First-principles data

| Compound | Symmetry | Case | Theory | Remark | Result | lab value |
|---|---|---|---|---|---|---|
| C | Fd-3m | +1.6% biaxial strain in the (001) plane | PBEsol | - | hole mass (harmonic mean over directions) 0.323 m_e; energy relative to the unstrained cell 8.327 meV/atom; mean in-plane stress, positive in tension 17.80 GPa | C (diamond, Fd-3m): hole mass 1.1 m_e (single crystal, 1e+16 carriers per cm³, 300 K, type IIb, p-type, optical) |
| SnSiO4 | F-43m | - | PBEsol | doubtful | hole mass (harmonic mean over directions) 2.526 m_e | - |
| AlB5P6 | Cm | +1.6% axial strain in the [100] direction | PBE+D3(BJ) | - | hole mass (harmonic mean over directions) 0.304 m_e | - |
| B4AsN3 | P-43m | - | r2SCAN | - | hole mass (harmonic mean over directions) 0.379 m_e; energy of mixing from BN and BAs in the F-43m structure 709.1 meV/atom | - |
| PbFCl-type BaFCl | - | - | PBEsol | - | hole mass (harmonic mean over directions) 1.444 m_e; shear modulus (Hill average) 20.34 GPa; Young's modulus (Hill average) 53.44 GPa; elastic constant C11 77.48 GPa; elastic constant C12 26.93 GPa | C11 71.9 GPa (sound velocities), C12 28.2 GPa (sound velocities) |
| Al3B5N8 | Pmm2 | - | r2SCAN | doubtful | hole mass (harmonic mean over directions) 1.252 m_e | - |
| antifluorite Na2O | - | -2% axial strain in the [001] direction | PBEsol | doubtful | hole mass (harmonic mean over directions) 1.294 m_e | - |
| half-Heusler NiTiGe | F-43m | - | PBE | - | hole mass (harmonic mean over directions) 0.869 m_e; shear modulus (Hill average) 83.01 GPa; Young's modulus (Hill average) 209.3 GPa; elastic constant C11 238.8 GPa; elastic constant C12 99.11 GPa | - |
| wurtzite BP | P63mc | - | AM05 | - | hole mass (harmonic mean over directions) 0.361 m_e | - |
| ordered Ge0.25Si0.75 | P3m1 | - | GFN1-xTB (tight binding) | - | hole mass (harmonic mean over directions) 0.317 m_e | - |
| ordered In0.5Ga0.5S | - | 2D slab, uniaxially strained by +0.5% along a shortest lattice vector | PBE | doubtful | hole mass (harmonic mean over directions) 3.431 m_e | - |
| Al2LaScO6 | P-3m1 | - | PBE | - | hole mass (harmonic mean over directions) 1.738 m_e; shear modulus (Hill average) 67.70 GPa; Young's modulus (Hill average) 178.7 GPa; elastic constant C11 215.4 GPa; elastic constant C12 116.1 GPa | - |
| AlCuI4 | - | 2D slab, in-plane ε_xx = ε_yy = +0.5% | GLLB-SC | - | hole mass (harmonic mean over directions) 0.700 m_e | - |
| LiAgF2 | R-3m | -1% uniaxial strain along [1-100] | PBE | doubtful | hole mass (harmonic mean over directions) 1.103 m_e | - |
| In4P3As | I-42m | - | PBEsol | - | hole mass (harmonic mean over directions) 0.069 m_e; shear modulus (Hill average) 30.81 GPa; Young's modulus (Hill average) 79.59 GPa; elastic constant C11 90.21 GPa; elastic constant C12 50.31 GPa | - |
| T2-Al2MgC2 | - | - | mBJ | - | hole mass (harmonic mean over directions) 0.651 m_e | - |
| 3R-AlCuO2 | - | - | LDA | doubtful | hole mass (harmonic mean over directions) 2.497 m_e | hole mass 0.6 m_e (delafossite 3R, single crystal, in the basal plane, 300 K, ARPES) |
| rutile SnO2 | P42/mnm | -1.5% biaxial strain in the (001) plane | PBEsol | - | hole mass (harmonic mean over directions) 1.367 m_e; energy relative to the unstrained cell 5.412 meV/atom; mean in-plane stress, positive in tension -4.487 GPa | - |
| cubic Rb2Se | - | - | PBE+D3 | doubtful | hole mass (harmonic mean over directions) 2.380 m_e | - |
| ZrBr4 | P2/c | +3% biaxial strain in the (001) plane | optB86b-vdW | doubtful | hole mass (harmonic mean over directions) 1.601 m_e | - |
| ordered Ga0.75Al0.25P | I-42m | - | GLLB-SC | - | hole mass (harmonic mean over directions) 0.280 m_e | - |
| ordered Ga0.5Al0.5N | Pmc21 | - | r²SCAN+D3(BJ) | - | hole mass (harmonic mean over directions) 0.624 m_e | - |
| PbSnO2 | P4/nmm | - | LDA | - | hole mass (harmonic mean over directions) 2.587 m_e | - |
| rhombohedral NbKO3 | R3m | -0.75% isotropic strain within the (0001) plane | RPBE | doubtful | hole mass (harmonic mean over directions) 1.807 m_e | - |